InBr3 (indium(III) bromide) [C2/m] by r2SCAN+rVV10 shifted to the HSE06 gap → onset of direct absorption at 1 per μm 3.86 eV, computed onset above band gap 0.18 eV, onset of direct absorption at 10 per μm 4.27 eV, direct absorption at 589 nm 0.00 per μm, efficiency of an ideal solar cell 0.5 μm thick by direct absorption 0.2 %
Sr2NpHfO6 [C2/m] by r2SCAN → energy above hull 27 meV/atom, cohesive energy 6.65 eV/atom, density 7.69 g/cm³, formation energy with spin-orbit coupling -3.502 eV/atom
TbCu4In [F-43m] by HSE06 → undoped Seebeck coefficient (300 K) 10 μV/K, undoped Seebeck coefficient (600 K) 19 μV/K, undoped Seebeck coefficient (900 K) 24 μV/K
La5Ga3 [I4/mcm] by r2SCAN → formation energy -0.54 eV/atom
Cs2NaHoCl6 [Fm-3m] by r2SCAN+rVV10 → electrons per atom (filled shells, Cs 5p) 6.0, band centre from the valence band top (filled shells, Cs 5p) -5.80 eV, electrons per atom (filled shells, Ho 5d) 1.7, electrons per atom (filled shells, Cl 3p) 5.6, band centre from the valence band top (filled shells, Cl 3p) -1.00 eV
SrS3 (strontium trisulfide) [P-42_1m], O substitutional on S (O_S), 4e site at (0.18, 0.68, 0.47), most favorable growth conditions for the defect by r2SCAN with HSE06 band edges (remark: further charges may be stable) → formation energy with Fermi level at valence band top (charge +2) 1.06 eV, formation energy with Fermi level at valence band top (charge +1) 0.64 eV, formation energy with Fermi level at valence band top (charge 0) 1.33 eV
Ac3RuO8 [C2/m] by r2SCAN → energy above hull 29 meV/atom, cohesive energy 5.96 eV/atom, density 8.37 g/cm³, formation energy with spin-orbit coupling -2.664 eV/atom
YTi2Mn3 [P4/mmm], lattice fixed to that of YTi2Ru3 by PBEsol (remark: doubtful; without LO-TO splitting) → highest zone-center phonon 228 cm-1
wurtzite zinc selenide, -1% isotropic strain within the (11-20) plane by PBEsol → volume 22.2 Å³/atom [lab value: unstrained ZnSe (P63mc): volume = 22.39 Å³/atom (diffraction)]
Ag2GeSeS2 [Cmc21], electrons by r2SCAN + spin-orbit coupling (remark: The undoped crystal's own electrons and holes change the coefficient by 10 μV/K or more up to 10¹⁸ per cm³ at 900 K, and the second set's often at heavier doping and lower temperature too. Those values hang on the gap, and on giving electrons and holes the same relaxation time. r2SCAN usually makes a gap too narrow. HSE06 gives these bands a gap of 1.45 eV) → Seebeck coefficient at 900 K (doping 1e+18 per cm³) -375 μV/K, Seebeck coefficient at 900 K (doping 1e+19 per cm³) -223 μV/K, Seebeck coefficient at 900 K (doping 1e+20 per cm³) -88 μV/K
Cu2InAlSe4 [I-4], -0.75% isotropic strain within the (001) plane by PBEsol → volume 22.5 Å³/atom
TlScMo2O8 [P-3m1] by r2SCAN shifted to the HSE06 gap → refractive index at long wavelengths 1.94, electronic permittivity 3.77, refractive index at 589 nm 1.99, birefringence at long wavelengths 0.033, birefringence at 589 nm 0.031, Abbe number 26
A15 Cr3Ga by PBE → formation energy -0.04 eV/atom [lab value: formation enthalpy = -47.2 kJ/mol (powder, 298 K, direct synthesis calorimetry)]
Sr4CuAg3Zn2 [Cm], -1% isotropic strain within the (001) plane by r2SCAN → energy relative to the unstrained cell 1.344 meV/atom, mean in-plane stress, positive in tension -0.804 GPa
BaPbSO6 [P312] by HSE06 → density 6.017 g/cm³, mean distance to the nearest neighbour 1.842 Å, lattice constant a 5.184 Å, lattice constant c 5.603 Å, mean distance from the Ba site to its 6 nearest neighbours 2.685 Å
La6FeGa2 [P-62m] by r2SCAN + spin-orbit coupling → magnetic anisotropy constant -0.033 MJ/m³, magnetic anisotropy energy -0.054 meV per magnetic atom